Within r2SCAN, Th2V4O13 (space group I4/mmm) is found to have a crystal density of 6.37 g/cc, a formation energy with respect to competing phases of 88 meV/atom, an E_coh per atom of 6.56 eV atom⁻¹ and a Fermi-level density of states of 0.24 per eV per atom.

Within PBEsol, La2C2Te (space group No. 152) is found to have a ΔEf of -0.78 eV atom⁻¹.

B3N2As (space group No. 119) was studied in PBEsol, where its atomic volume equals 8.1 Å³/atom.

Within golden rule on k·p from HSE with spin-orbit coupling, exact exchange interpolated by composition, strained GaInAs2 with ε = +2% is found to have a coefficient of radiative recombination (B) of 0.462 10⁻¹⁰ cm³/s.

Within r2SCAN, CrMnTe2 (space group No. 164) is found to have a crystal density of 6.25 g/cc, an E_coh per atom of 3.23 eV atom⁻¹ and a Fermi-level density of states of 0.42 per eV per atom.

ZrVC2 (space group P4/mmm) was studied in PBEsol (remark: doubtful), where its min. optical phonon freq. at Γ (imag. as negative) equals 151.7 cm⁻¹.

Mg2PbI6 (space group No. 148) was studied in HSE06, where its calculated Eg (direct) equals 4.04 eV.

LaYCu2O4 (space group P2/m) was studied in r2SCAN, where its ΔEf equals -2.58 eV atom⁻¹.

B2 AuMg was studied in PBE, where its mean density of states in a window of roughly ±0.4 eV centred on EF equals 0.287 states/eV per atom.

In the lab, LaN (Fm-3m) shows a volume of 18.50 Å³/atom (diffraction). Within r2SCAN, LaN (space group No. 63) is found to have an atomic volume of 19.7 Å³/atom.

Within vdW-DF-C09, CoPtOSe (space group No. 160) is found to have a min. optical phonon freq. at Γ (imag. as negative) of 98.37 cm⁻¹.

Sr2Mn2PdSb4 (space group P4mm) was studied in r2SCAN, where its formation energy with respect to competing phases equals 22 meV/atom.

K4Cs3I (space group No. 166) was studied in r2SCAN, where its crystal density equals 1.53 g/cc, its formation energy with respect to competing phases equals 68 meV/atom, its E_coh per atom equals 1.21 eV atom⁻¹ and its Fermi-level density of states equals 0.78 per eV per atom.

Within PBEsol, the Sn_As defect (next to 1 As, 2 Ni and 1 Pt) in PtNiAs4 (space group No. 14) (sublattice concentration 1/16) is found to have a mean density of states in a window of roughly ±0.4 eV centred on EF of 0.268 states/eV per atom.

rocksalt RbI (pressurized to 4 GPa) was studied in PBE, where its harmonic mean of the directional hole effective masses equals 0.794 m_e.

Na3BN2 (space group No. 136) was studied in PBE, where its magnetic moment equals 0.00 μB/atom.

In the lab, CsF (Fm-3m) shows a volume of 27.11 Å³/atom (diffraction). NaCl-type CsF was studied in PBE, where its atomic volume equals 28.5 Å³/atom.

Al2PbI2Br6 (space group No. 12) was studied in HSE06, where its calculated bandgap energy equals 3.96 eV.

As measured, unstrained Cu (Fm-3m) has a resistivity of 1.673 μΩ cm (DC). Cu (space group No. 225) ((001) in-plane biaxial strain of +1.6%) was studied in r2SCAN, where its intrinsic resistivity at 300 K equals 1.7 μΩ-cm.

W2Tb3B10 (space group No. 191) was studied in PBE, where its bulk modulus equals 219 GPa.

ReTlK2O6 (space group No. 225) was studied in r2SCAN, where its ΔEf equals -1.61 eV atom⁻¹.

When unstrained Li2Se (cF12, Fm-3m) is measured, a = 6.01 Å. When unstrained Li2Se (fluorite, Fm-3m) is measured, the density is 2.83 g/cm³ (X-ray). antifluorite Li2Se ((111) in-plane biaxial strain of -1%) was studied in PBEsol, where its length of lattice vector a equals 5.916 Å, its crystal density equals 2.979 g/cc, its mean nearest-neighbour (NN) spacing equals 2.556 Å, its min. Li–1NN distance equals 2.556 Å, its maximum distance from Li to its first-shell neighbors equals 2.579 Å and its strain component in the direction normal to (111) equals 0.450 %.

NiLaBC (space group No. 129) was studied in r2SCAN, where its ΔEf equals -0.40 eV atom⁻¹.

AcNaCs2I6 (space group No. 14) was studied in r2SCAN+rVV10, where its crystal density equals 4.47 g/cc, its formation energy with respect to competing phases equals 39 meV/atom and its E_coh per atom equals 3.26 eV atom⁻¹.